Calculated properties

[a Pourbaix diagram (r2SCAN, with tabulated energies of ions and oxides)] yttrium aluminum oxide (Y3AlO6) (Cmc21, No. 36), pH: 7: aqueous decomposition free energy ΔG_pbx at 1.23 V and pH 7 = 0.14 eV atom⁻¹, fraction of non-O, non-H atoms dissolved or released as gas at pH 7 and 1.23 V = 75 %, volume of O-bearing solid corrosion products normalized to the volume of material consumed (pH 7, 1.23 V) = 0.4